DFT results

Calculations on Y2Co5GaB2 (P4/mbm) with r2SCAN yield a density of electronic states at ε_F of 0.29 per eV per atom.

With HSE12s, we obtain for YSc2Al6 (P6/mmm) a calculated electronic band gap of 0.00 eV.

Calculations on Fe4AlGe3 (Im-3m) with MACE-MPA-0 (machine-learned potential) yield a bulk elastic modulus of 196 GPa.

With r2SCAN, we obtain for NbIr3 on ZnO(10-10) an interfacial energy of 2.24 J m-2.

With r2SCAN with spin–orbit coupling, we obtain for TiNbNi14 (P4/mmm) a spin magnetisation of 0.36 T.

Calculations on amorphous Nb2O5-GeO2 (molar ratio 57.5:42.5) with r2SCAN+rVV10 (remark: a learned potential made the glass) yield a harmonic phonon specific heat at 100 K of 0.207 kJ/(kg K), a harmonic phonon specific heat at 150 K of 0.307 kJ/(kg K), a harmonic phonon specific heat at 200 K of 0.385 kJ/(kg K), a harmonic phonon specific heat at 250 K of 0.444 kJ/(kg K), a harmonic phonon specific heat at room temperature of 0.488 kJ/(kg K) and a harmonic phonon specific heat at 400 K of 0.549 kJ/(kg K).

With MS1, we obtain for Mg2Cd3S5 (R3m) (+1.5% equibiaxial strain in (0001)) a calculated electronic band gap of 2.16 eV.

Calculations on HgBe4S5 (I-4m2) with r2SCAN (remark: without LO-TO splitting) yield a top zone-centre optical mode of 638 cm^-1.

With r2SCAN+rVV10, we obtain for C13H20N2O (P-1) a distance to the convex hull of 108 meV/atom, a cohesive energy of 4.60 eV per atom and a volumetric mass density of 1.31 g/cc.

Calculations on Sr5Ca3Mn4Fe4O24 (Cm) with r2SCAN+U yield a saturation magnetic polarisation J_s of 0.58 T and a spin polarization P at the Fermi energy of 80 %.

Calculations on the HfSiO4–crystalline W3TiN4 interface with r2SCAN with HSE06 band edges (remark: a learned potential made the glass; doubtful) yield a hole Schottky barrier of 3.84 eV.

With r2SCAN, we obtain for Mg2ZrTi (P4mm) a main component V_zz of the EFG tensor at Zr of -3.71 ×10²¹ V/m², an EFG asymmetry (Zr) of 0.00, a magnitude of the Zr quadrupole coupling constant of 15.8 MHz, a highest zero-field quadrupole resonance frequency of the Zr nuclei of 4.74 MHz, a main component V_zz of the EFG tensor at Ti of -0.48 ×10²¹ V/m² and an EFG asymmetry (Ti) of 0.00.

With r2SCAN+rVV10, we obtain for GdZnInSe3 (Cmcm) a V/N of 26.5 Å³/atom.

With r2SCAN, we obtain for TaP (P-62m) a lowest zone-centre optic mode frequency (negative when imaginary) of 42.58 cm^-1.

Calculations on CsCeCl4 (Cmcm) with HSE06 yield a largest sphere-integrated Ce moment magnitude of 0.98 μB.

Calculations on D019 Ni3Al with r2SCAN yield a magnetic moment of 0.00 Bohr magnetons per atom. Measurements on Ni3Al (Pm-3m) find a saturation moment per atom of 0.0563 μB (magnetization measurement).

Calculations on CuNiO2 (C2/m) with r2SCAN+U yield a V/N of 9.6 Å³/atom.

Calculations on BaPb2Se3 (Immm) with r2SCAN+rVV10 yield a hole effective mass along the b axis of 0.24 m_0, an effective hole mass parallel to a of 0.53 m_0 and a hole effective mass along the c axis of 0.56 m_0.

Calculations on ScPdAgAl (F-43m) with r2SCAN yield a reflectance dip wavelength of 420 nm and a reflectance at the dip of 30 %.

With r2SCAN, we obtain for CaCu3Si2 (C2/m) a density of electronic states at ε_F of 0.42 per eV per atom.

With r2SCAN+U+rVV10, we obtain for NiMn2I6 (C2/m) an onset of opposite-spin states below the top of the valence band of 0.37 eV and a width of the fully spin-polarized energy window above the CBM of 1.21 eV.

With r2SCAN+rVV10, we obtain for a 1T-TaS2 contact to monolayer GeSe a work of adhesion W_adh for rigid separation of 0.361 J m-2, an out-of-plane spacing between the 2D layer and the electrode of 3.141 Å and a contact work function of 5.193 eV.

Calculations on ZnAlB (P-3m1) with r2SCAN yield an unscreened Drude plasma energy of 7.64 eV, a minimum unscreened ħω_p over polarizations of 5.27 eV, an energy of the lowest plasmon mode of 5.51 eV, a LSPR quality factor −ε′/ε″ (λ = 633 nm) of 0.91, a total solar absorptance of an opaque surface of 23 % and a visible light transmission (VLT) through a 10 nm film of 15 %.

Calculations on Ba2CuSi2O7 (P-42_1m) with r2SCAN and HSE06 (remark: signs depend on the cell's orientation) yield a piezoelectric charge coefficient d14 of 5.0 pC/N and a piezoelectric charge coefficient d36 of -0.7 pC/N.

Calculations on LiInSn2O6 (R3) with HSE06 yield a calculated electronic band gap of 3.33 eV.

Calculations on alpha-AgSO4 (C2/c) with r2SCAN (remark: without LO-TO splitting) yield a top zone-centre optical mode of 1139 cm^-1. As measured, AgSO4 (beta, monoclinic CuSO4-related, P21/c) has a highest zone-centre phonon of 1184 cm⁻¹ (powder, Raman spectroscopy).

With PBEsol, we obtain for Ba2AuAs (R3m) a G_Hill of 12.98 GPa, a VRH Young's modulus of 33.66 GPa, a relative total energy (Fm-3m phase taken as zero) of 107.6 meV/atom, a ν_H of 0.297 and an isotropic aggregate V_P of 2.681 km/s.

Calculations on Ti2CN (C2/m) (uniaxial strain ∥ [100]: -1.5%) with CHGNet 0.3.0 (machine-learned potential) yield a strain energy of 1.494 meV/atom and an axial stress under uniaxial loading (tensile positive) of -3.163 GPa.

With r2SCAN+U, we obtain for Ba3Al2MoO8 (P-3m1) a volumetric mass density of 5.56 g/cc.

With r2SCAN+U, we obtain for TlCeMgBr6 (P-31c) a distance to the convex hull of 41 meV/atom and a volumetric mass density of 4.30 g/cc.

Calculations on PbUO4 (C2/c) with r2SCAN yield a shortest U–O distance of 2.00 Å and a shortest Pb–O distance of 2.31 Å.

With r2SCAN+D3(BJ), we obtain for MoSSe (Cm) ((100) plane strained biaxially by +2.25%, remaining dimensions unchanged) a lowest zone-centre optic mode frequency (negative when imaginary) of 119.0 cm^-1.